DFT results

## CuSrTeF [P4/nmm, tetragonal], element: Te
r2SCAN, harmonic results
lowest zone-centre optical mode frequency calculated with r2SCAN (negative if imaginary): -16 cm^-1
highest Γ-point phonon frequency without LO-TO splitting (r2SCAN): 271 cm^-1
DFT (r2SCAN) frequency of the lowest-lying period-doubling lattice mode (imaginary taken as negative): -30 cm^-1
wavenumber of the largest imaginary mode at the r²SCAN level (written as negative, 0 if absent): -30 cm^-1
highest frequency in the r²SCAN phonon dispersion: 353 cm^-1

## Hf4BN2 [Cmcm, orthorhombic]
r2SCAN, harmonic results
lowest zone-centre optical mode frequency calculated with r2SCAN (negative if imaginary): 37 cm^-1
highest Γ-point phonon frequency without LO-TO splitting (r2SCAN): 543 cm^-1
DFT (r2SCAN) frequency of the lowest-lying period-doubling lattice mode (imaginary taken as negative): 35 cm^-1
wavenumber of the largest imaginary mode at the r²SCAN level (written as negative, 0 if absent): 0 cm^-1
highest frequency in the r²SCAN phonon dispersion: 615 cm^-1
average phonon frequency (r2SCAN): 289 cm^-1

## Ba3SiO5 [I4/mcm, tetragonal]
r2SCAN, harmonic results
lowest zone-centre optical mode frequency calculated with r2SCAN (negative if imaginary): 43 cm^-1
highest Γ-point phonon frequency without LO-TO splitting (r2SCAN): 899 cm^-1
DFT (r2SCAN) frequency of the lowest-lying period-doubling lattice mode (imaginary taken as negative): 38 cm^-1
wavenumber of the largest imaginary mode at the r²SCAN level (written as negative, 0 if absent): 0 cm^-1
highest frequency in the r²SCAN phonon dispersion: 955 cm^-1
average phonon frequency (r2SCAN): 307 cm^-1

## BiPtLi [F-43m, cubic]
r2SCAN, harmonic results
lowest zone-centre optical mode frequency calculated with r2SCAN (negative if imaginary): 128 cm^-1
highest Γ-point phonon frequency without LO-TO splitting (r2SCAN): 290 cm^-1
DFT (r2SCAN) frequency of the lowest-lying period-doubling lattice mode (imaginary taken as negative): 36 cm^-1
wavenumber of the largest imaginary mode at the r²SCAN level (written as negative, 0 if absent): 0 cm^-1
highest frequency in the r²SCAN phonon dispersion: 299 cm^-1
average phonon frequency (r2SCAN): 153 cm^-1

## Sc4BS3 [Cmmm, orthorhombic]
r2SCAN, harmonic results
lowest zone-centre optical mode frequency calculated with r2SCAN (negative if imaginary): 161 cm^-1
highest Γ-point phonon frequency without LO-TO splitting (r2SCAN): 506 cm^-1
DFT (r2SCAN) frequency of the lowest-lying period-doubling lattice mode (imaginary taken as negative): 108 cm^-1
wavenumber of the largest imaginary mode at the r²SCAN level (written as negative, 0 if absent): 0 cm^-1
highest frequency in the r²SCAN phonon dispersion: 523 cm^-1
average phonon frequency (r2SCAN): 267 cm^-1

## AuZr3O [Cmcm, orthorhombic]
r2SCAN, harmonic results
lowest zone-centre optical mode frequency calculated with r2SCAN (negative if imaginary): 70 cm^-1
highest Γ-point phonon frequency without LO-TO splitting (r2SCAN): 424 cm^-1
DFT (r2SCAN) frequency of the lowest-lying period-doubling lattice mode (imaginary taken as negative): -19 cm^-1
wavenumber of the largest imaginary mode at the r²SCAN level (written as negative, 0 if absent): -19 cm^-1
highest frequency in the r²SCAN phonon dispersion: 424 cm^-1

## ZnSr2GeSi2 [Pmm2, orthorhombic]
r2SCAN+rVV10, harmonic results
lowest zone-centre optical mode frequency calculated with r2SCAN (negative if imaginary): 80 cm^-1
highest Γ-point phonon frequency without LO-TO splitting (r2SCAN): 391 cm^-1
DFT (r2SCAN) frequency of the lowest-lying period-doubling lattice mode (imaginary taken as negative): 59 cm^-1
wavenumber of the largest imaginary mode at the r²SCAN level (written as negative, 0 if absent): 0 cm^-1
highest frequency in the r²SCAN phonon dispersion: 391 cm^-1
average phonon frequency (r2SCAN): 170 cm^-1

## beta-HgS
r2SCAN+rVV10, harmonic results
lowest zone-centre optical mode frequency calculated with r2SCAN (negative if imaginary): 166 cm^-1
highest Γ-point phonon frequency without LO-TO splitting (r2SCAN): 166 cm^-1
DFT (r2SCAN) frequency of the lowest-lying period-doubling lattice mode (imaginary taken as negative): 13 cm^-1
wavenumber of the largest imaginary mode at the r²SCAN level (written as negative, 0 if absent): 0 cm^-1
highest frequency in the r²SCAN phonon dispersion: 291 cm^-1
average phonon frequency (r2SCAN): 147 cm^-1
experiment: HgS (F-43m): highest zone-centre phonon = 177 cm⁻¹ (film, optical spectra)